{"compound": "ThCu2Ge2", "space_group": "I4/mmm", "method": "r2SCAN", "mean net atomic charge of Th from Bader analysis [e]": 1.77, "mean net atomic charge of Cu from Bader analysis [e]": -0.20, "mean net atomic charge of Ge from Bader analysis [e]": -0.68}
{"compound": "rhombohedral neodymium aluminum oxide", "system": "at 600 kelvin", "method": "r2SCAN", "median mean free path Λ of thermal energy carriers [nm]": 1.6, "median group speed of heat-conducting phonon modes [km/s]": 3.4, "median τ of heat-carrying phonons [ps]": 0.48}
{"compound": "thortveitite (scandium pyrosilicate)", "space_group": "C2/m, #12", "method": "BEEF-vdW", "ΔHf [eV/atom]": -3.2}
{"compound": "AlB2-type MgB2", "space_group": "P6/mmm", "method": "PET-MAD, Reuss's bound at 300 K, on a structure that the potential relaxed and DFT didn't", "B0 [GPa]": 93, "measured": "bulk modulus = 151 GPa (X-ray powder diffraction in diamond anvil cell)"}
{"compound": "cubic AlZnRhIr", "space_group": "F4̄3m, #216", "method": "LDA", "B0 [GPa]": 234}
{"compound": "Cs3UI6", "space_group": "P42/m", "method": "r²SCAN+U", "band center ε_5p − E_VBM of occupied I states [eV]": -2.40}
{"compound": "monoclinic Pb₂BaCs₂Te₄", "space_group": "C2/m, #12", "method": "r2SCAN", "ΔHf [eV/atom]": -1.1}
{"compound": "hexagonal RhCo₃", "space_group": "P6₃/mmc, #194", "method": "r2SCAN", "reflectivity at 450 nm [%]": 69, "reflectivity at 550 nm [%]": 70, "reflectivity at 633 nm [%]": 68, "reflectivity at 650 nm [%]": 68}
{"compound": "trigonal RhGe₄", "space_group": "P3₁21, #152", "method": "r2SCAN", "unscreened Drude plasma energy [eV]": 2.30, "minimum unscreened ħω_p over polarizations [eV]": 1.90, "ħω of the lowest plasmon [eV]": 18.06, "solar-weighted absorptance of an optically thick sample [%]": 41, "visible light transmittance of a 10 nm film [%]": 11, "width of the photon-energy range with hyperbolic dispersion [eV]": 0.00}
{"compound": "2H delafossite silver aluminium oxide", "method": "r2SCAN", "effective mass of electrons [m_0]": 0.54}
{"compound": "Ag3VO4", "space_group": "C2/c", "system": "neutral O vacancy, site 8f at 0.12 0.27 0.71, O-rich", "method": "r2SCAN", "E_f (unrelaxed) [eV]": 3.85, "net magnetic moment change Δμ [μ_B]": 0.0}
{"compound": "triclinic C₂₆H₃₀Co₂N₁₆O₆", "space_group": "P1̄, #2", "method": "r²SCAN+rVV10", "C11 [GPa]": 31.9, "C12 [GPa]": 14.5, "C13 [GPa]": 10.6, "C22 [GPa]": 43.8, "C23 [GPa]": 18.2, "C33 [GPa]": 22.1}
{"compound": "orthorhombic Al₄La₂O₉", "space_group": "Pbam, #55", "method": "r2SCAN", "NN Al–O separation [angstrom]": 1.74, "NN La–O separation [angstrom]": 2.30}
{"compound": "EuGa2Se4", "space_group": "Cccm", "method": "r²SCAN+U", "average spin moment ms per Eu site including the moments it induces [μ_B]": 6.98}
{"compound": "Ti7VN8", "space_group": "Fm-3m", "method": "r2SCAN", "Drude plasma frequency [eV]": 4.90, "root-mean-square Fermi velocity [×10⁵ m/s]": 5.01, "interconnect figure of merit ρλ [×10⁻¹⁶ Ω m²]": 10.9, "current spin polarisation P [%]": -50}
{"compound": "Mo2S3Te", "space_group": "P2/m", "system": "sheet, 1 layer", "method": "rVV10", "cleaving energy [J m⁻²]": 0.5}
{"compound": "tetragonal Al₅Ni₄Ru", "space_group": "P4/mmm, #123", "system": "uniaxial ε_[001] = +1.5%, ε⊥ = 0", "method": "LDA", "density of states within about 0.2 eV of the Fermi energy [states/eV per atom]": 0.437}
{"compound": "amorphous Ag₂₄Sb₁₃Si₁₀Se₅₃", "method": "r²SCAN+rVV10", "remark": "a learned potential made the glass", "cv (harmonic, 100 K) [J/(g K)]": 0.210, "cv (harmonic, 150 K) [J/(g K)]": 0.242, "cv (harmonic, 200 K) [J/(g K)]": 0.259, "cv (harmonic, 250 K) [J/(g K)]": 0.268, "cv (harmonic, 300 K) [J/(g K)]": 0.274, "cv (harmonic, 400 K) [J/(g K)]": 0.280}
{"compound": "Fd-3m Ag2MoO4(110) on Fm-3m RbCl(110)", "method": "r²SCAN+rVV10", "work of separation per unit area [J m⁻²]": 0.72, "shortest interatomic distance across the interface [angstrom]": 2.43, "interface dipole [eV]": 1.06}
{"compound": "rhombohedral indium trifluoride", "space_group": "R3̄c, #167", "system": "substitutional Sn on the In site (Sn_In)", "method": "r²SCAN with HSE06 band edges", "remark": "further charges may be stable", "no. of unpaired electrons for defect charge +1": 0.00, "no. of unpaired electrons for defect charge 0": 1}
{"compound": "tetragonal In₄AuCuSc₆", "space_group": "I4/mmm, #139", "system": "under biaxial strain of +3% in the (001) plane", "method": "r2SCAN", "atomic volume [Å³/atom]": 21}
{"compound": "rhombohedral Cu₂YMg₄", "space_group": "R3̄m, #166", "method": "r2SCAN", "density of states within about 0.4 eV of the Fermi energy [states/eV per atom]": 0.352}
{"compound": "chalcostibite copper antimony disulphide", "system": "under biaxial strain of -2.4% in the (001) plane", "method": "HSE06", "largest Cu–ligand distance in the first coordination shell [angstrom]": 2.325, "ε⊥ (normal to the (001) plane) [%]": 1.991}
{"compound": "hexagonal boron nitride", "system": "substitutional S on the N site (S_N)", "method": "r²SCAN+rVV10 with HSE06 band edges", "300 K emission peak width (FWHM) for capture of a VBM hole by the 0 charge state [eV]": 0.58}
{"compound": "monoclinic Ga₂Ag₄Ca₃", "space_group": "C2/m, #12", "method": "r2SCAN", "number of 4d electrons per silver atom in filled states": 9.8, "occupied Ag 4d band centre relative to EF [eV]": -5.07, "number of 4s electrons per gallium atom in filled states": 1.6, "occupied Ga 4s band centre relative to EF [eV]": -6.10, "number of 4p electrons per gallium atom in filled states": 3.0, "occupied Ga 4p band centre relative to EF [eV]": -1.98}
{"compound": "Ca2Cu3AgP4", "space_group": "P-4m2", "method": "r2SCAN", "Drude plasma frequency [eV]": 4.19, "root-mean-square Fermi velocity [×10⁵ m/s]": 5.68, "interconnect figure of merit ρλ [×10⁻¹⁶ Ω m²]": 18.0, "minimum plasma frequency [eV]": 2.22, "maximum plasma frequency [eV]": 4.89, "ρ0λ along the best axis [×10⁻¹⁶ Ω m²]": 13.5}
{"compound": "rhombohedral Zr₇Ba₂O₁₆", "space_group": "R3̄, #148", "system": "substitutional Nb on the Zr site (Nb_Zr), Wyckoff site 3a, x = 0, y = 0, z = 0", "method": "HSE06", "transition level ε(+/0) measured from the VBM [eV]": 4.21, "transition level ε(+/0) measured down from the CBM [eV]": 1.21, "transition level ε(0/-) measured from the VBM [eV]": 4.67, "transition level ε(0/-) measured down from the CBM [eV]": 0.75, "transition level ε(-/2-) measured from the VBM [eV]": 5.23, "transition level ε(-/2-) measured down from the CBM [eV]": 0.19}
{"compound": "trigonal Zn₃CdMg₂O₆", "space_group": "P3m1, #156", "system": "under biaxial strain of +1.6% in the (101̄0) plane", "method": "MACE-MPA-0 (machine-learned potential)", "E_strain [meV per atom]": 4.248, "average in-plane stress (tensile positive) [GPa]": 3.914}
{"compound": "NbSi₂(101̄0) (P6₂22)/CaBr₂(110) (Pnnm) stack", "method": "r²SCAN+rVV10", "remark": "this method failed a lab check: work of separation", "work of separation per unit area [J m⁻²]": 0.649}
{"compound": "trigonal NbHfCAs", "space_group": "P3̄m1, #164", "method": "r2SCAN", "interband contribution to ε2 at 3 eV": 14, "interband contribution to ε2 at 5 eV": 11}
{"compound": "monoclinic Se₂I", "space_group": "C2/m, #12", "method": "r²SCAN+D3(BJ)", "lowest Γ-point phonon frequency excluding acoustic modes (imaginary reported as negative) [cm^-1]": -84.17}
{"compound": "monoclinic NbScSe₄", "space_group": "P2/c, #13", "method": "r2SCAN", "density of states within about 0.4 eV of the Fermi energy [states/eV per atom]": 0.280}